First-principles data

| Crystal | Space group | System | Theory | Remark | Computed energy band gap [eV] | experiment |
|---|---|---|---|---|---|---|
| B1 magnesium sulfide | - | - | HSE06@PBE | - | 3.88 | - |
| rock-salt ScN | Fm-3m | - | DFT-HSE06 | - | 0.91 | band gap 0.9 eV |
| ceria (CeO2) | #225 | +2% axial strain in the [111] direction | DFT-HSE06 | - | 3.57 | unstrained CeO2 (fluorite, Fm-3m): band gap 3.2 eV (single crystal, UV-visible absorption) |
| Sr2InSbN4 | #12 | (001) in-plane biaxial strain of +1.5% | GLLB-SC | - | 1.54 | - |
| Cs4HgTe2I2 | #139 | - | DFT-HSE06 | - | 2.25 | - |
| sodium germanate | #36 | - | DFT-HSE06 | - | 4.97 | - |
| hexagonal lithium peroxide | #194 | - | DFT-PBE | - | 2.11 | optical gap 3.0 eV (powder, 295 K, UV/Vis diffuse reflectance) |
| ilmenite-type MnSnO3 | R-3 | +1.5% uniaxial strain along [1-100], other dimensions held | DFT-PBEsol | - | 0.00 | - |
| TlBi3O4Cl2 | P4/mmm | - | DFT-HSE06 | - | 0.86 | - |
| zinc-blende ZnS | - | (001) in-plane biaxial strain of -2% | DFT-HSE06 | - | 3.51 | unstrained ZnS (zinc blende, F-43m): band gap 3.68 eV (direct, bulk) |
| carbon | #227 | at 12 GPa | non-SCC DFTB (tight binding) | - | 7.95 | C (diamond, Fd-3m) at ambient pressure: band gap 5.4 eV (298 K) |
| gamma-TaNO | - | +1.6% axial strain in the [001] direction | DFT-PBE | - | 2.31 | unstrained TaNO (C2/m): band gap 2.03 eV (powder, optical) |
| Tl4SnSe3 | #108 | - | DFT-HSE06 | - | 0.56 | - |
| TiGa2AlP4 | #6 | - | DFT (LDA) | - | 0.00 | - |
| Cs3CoFeO5 | P3m1 | - | r²SCAN+rVV10 | - | 0.89 | - |
| indium phosphide | - | -2.4% axial strain in the [111] direction | DFT-PBEsol | - | 0.49 | unstrained InP (cubic (-43m), F-43m): band gap 1.35 eV |
| Zr6RuBiSe | P-6 | - | DFT-r2SCAN | - | 0.00 | - |
| hexagonal lanthanum oxide | #164 | (0001) in-plane biaxial strain of +2.4% | DFT-PBEsol | - | 3.54 | unstrained La2O3 (P-3m1): band gap 5.5 eV |
| Ti4Mo2IrCu | P4/mmm | - | DFT-r2SCAN | - | 0.00 | - |
| Al2AsSb | P-4m2 | at 4 GPa | PBE0 | - | 1.96 | - |
| ZrNF | Pmmn | - | DFT-HSE06 | - | 3.07 | - |
| silver dimolybdate | #4 | - | r²SCAN+rVV10 | - | 1.68 | Ag2Mo2O7 (P-1): band gap 2.63 eV (diffuse reflectance) |
| CsRhMo2Te6 | #2 | - | r²SCAN+rVV10 | - | 0.00 | - |
| Nd2Ti3O9 | #12 | - | DFT-HSE06 | 4f levels left out | 3.52 | - |
| MgTe | P4/nmm | - | HSE06+D3 | - | 1.82 | MgTe (F-43m): band gap 3.67 eV (2 K) |
| HfZr3O8 | #115 | (001) in-plane biaxial strain of -1.5% | HSE06@PBE | - | 6.26 | - |
| tin monoxide | #31 | - | HSE06@PBE | - | 2.16 | SnO (P4/nmm): band gap 0.7 eV |
| Mo2BH | #63 | - | DFT-r2SCAN | - | 0.00 | - |
| T2-MgAl2C2 | - | - | GW (G0W0 from PBE) | - | 2.45 | - |
| t-hafnium oxide | - | - | DFT-HSE06 | - | 6.34 | HfO2 (phase not stated): band gap 5.6 eV |
| Tl2Zn3Se4 | #72 | - | r²SCAN+rVV10 | - | 1.40 | - |
| Au3ScCl6 | #167 | - | DFT-HSE06 | - | 2.95 | - |